Experimental results

La2Si2Ni3 (P21/c, 28 atoms per cell, 293 K, diffraction) by measurement -> unit cell volume 522.3 Å³
CsAgF3 (tetragonal distorted perovskite, I4/mcm, 20 atoms per cell) by measurement -> unit cell volume 358.8 Å³
BCl3 (P63/m, Z = 2, diffraction) by measurement -> unit cell volume 209.7 Å³
Cs(BH)3 (Fm-3m, 56 atoms per cell, crystal structure determination) by measurement -> unit cell volume 874.8 Å³
TlBa2CaCu2O7 (Tl-1212, P4/mmm, Z = 1) by measurement -> unit cell volume 189.3 Å³
CsBr (CsCl type, Pm-3m, 2 atoms per cell) by measurement -> unit cell volume 78.9 Å³
Sr2MgOsO6 (rock-salt-ordered double perovskite, I4/m, Z = 2) by measurement -> unit cell volume 244.9 Å³
GdMgSn (I4/mmm, 12 atoms per cell, powder X-ray diffraction) by measurement -> unit cell volume 309.3 Å³
VTe (NiAs type, P63/mmc, Z = 2) by measurement -> unit cell volume 82.44 Å³
MgFe2O4 (spinel, Fd-3m, Z = 8, polycrystal, slowly cooled) by measurement -> unit cell volume 588.5 Å³
Hf3PbC2 (P63/mmc, 12 atoms per cell, polycrystal, Rietveld refinement) by measurement -> unit cell volume 190.5 Å³
AlH2PbO2F3 (P-1, 18 atoms per cell, diffraction) by measurement -> unit cell volume 198.6 Å³
Ca3Lu2Ge3O12 (garnet, Ia-3d, 160 atoms per cell) by measurement -> unit cell volume 2063 Å³
NbP (I41md, 8 atoms per cell, single crystal, single-crystal X-ray diffraction) by measurement -> unit cell volume 126.4 Å³
Rb2TeCl6 (K2PtCl6 type, Fm-3m, 36 atoms per cell, single crystal, Weissenberg and precession X-ray) by measurement -> unit cell volume 1072 Å³
CrAs (Pnma, 8 atoms per cell, powder X-ray diffraction) by measurement -> unit cell volume 121.6 Å³